Simulation summary

When mercury zinc telluride (HgZn₃Te₄) [Pmn2₁, #31] is calculated with r2SCAN and r2SCAN+rVV10 (remark: signs depend on the cell's orientation), the electrons' part of the Pockels coefficient (r33) is -5.49 pm/V, the electrons' part of the Pockels coefficient (r13) is 2.30 pm/V, the electrons' part of the Pockels coefficient (r23) is 2.19 pm/V, the electrons' part of the Pockels coefficient (r51) is 2.27 pm/V and the electrons' part of the Pockels coefficient (r42) is 2.13 pm/V.
We ran hybrid DFT (HSE06) on Mo on W's site in amorphous WO3 (mean over sites) (remark: this method missed its lab check; a learned potential made the glass; only 2 of 6 sites gave a value) and found that its vertical level above valence band (charge -2 to -1) is 3.26 eV and its vertical level below conduction band (charge -2 to -1) is 0.51 eV.
We ran N12 on NaAuPbTe2 [P2/c] and found that its mean electronic relative permittivity is 10.62 and its long-wavelength refractive index (mean over directions) is 3.258.
We ran DFT (r2SCAN) on FeAl5 [I4/mcm] and found that its largest spin moment within a sphere is 1.28 μB.
When F_Se in fischesserite (Ag₃AuSe₂) (in the growth environment that most promotes this defect) is calculated with r2SCAN with HSE06 band edges, the formation energy with Fermi level at valence band top (charge +1) is 0.41 eV and the formation energy with Fermi level at valence band top (charge -1) is 1.94 eV.
We ran DFT (r2SCAN) on BaBiO(AsO4) [P-1] and found that its rms displacement at 298 K (As, a) is 0.101 Å, its rms displacement at 298 K (As, b) is 0.089 Å, its rms displacement at 298 K (As, c) is 0.098 Å, its rms displacement at 298 K (O, a) is 0.120 Å, its rms displacement at 298 K (O, b) is 0.119 Å and its rms displacement at 298 K (O, c) is 0.126 Å.
We ran r2SCAN+rVV10 on 121Sb Mössbauer spectroscopy of palladium gold bismuth antimonide (Pd₃AuBi₆Sb₂) [R-3, #148] and found that its isomer shift against InSb (Sb) is -1.27 mm/s, its quadrupole coupling (Sb) is -3.30 mm/s, its field gradient Vzz (Sb) is 7.53 ×10²¹ V/m² and its field gradient's asymmetry (Sb) is 0.00.
We ran DFT (r2SCAN) on barium aluminum tin germanide (Ba₃Al₂SnGe) [Imm2, #44] and found that its field gradient Vzz (Sn) is -4.42 ×10²¹ V/m², its field gradient's asymmetry (Sn) is 0.56, its field gradient Vzz (Ge) is 3.84 ×10²¹ V/m², its field gradient's asymmetry (Ge) is 0.67, its quadrupole coupling size (Ge) is 18.2 MHz and its highest NQR line (Ge) is 2.92 MHz.
When manganese indium oxide (MnInO₃) [P-1, #2] is calculated with r2SCAN+U, the largest spin moment within a sphere is 3.33 μB. Experiment gives MnInO3 (hexagonal manganite, P63cm) an ordered moment of 3.25 μB (for Mn, 1.5 K, neutron powder diffraction).
We ran r2SCAN and HSE06 on copper aluminum oxide (CuAl₂O₄) [I4₁/amd, #141] and found that its electronic permittivity is 3.57, its ionic permittivity is 28.1, its refractive index is 1.89, its birefringence is 0.014, its reflectance below the gap is 0.095 and its electronic polarisability is 7.19 Å³ per formula unit.
We ran DFT (r2SCAN) on LaNi4Ga [Cmmm] and found that its nearest neighbours (Ni–Ga) is 2.48 Å, its nearest neighbours (Ni–Ni) is 2.48 Å and its nearest neighbours (La–Ni) is 2.80 Å.
When TiZnAl [P63/mmc] is calculated with hybrid DFT (HSE06), the elastic constant C33 is 219.2 GPa, the elastic constant C44 is 95.74 GPa, the Poisson's ratio (Hill average) is 0.198, the longitudinal speed of sound in a polycrystal is 6.823 km/s, the transverse speed of sound in a polycrystal is 4.186 km/s and the elastic Debye temperature is 552.8 K.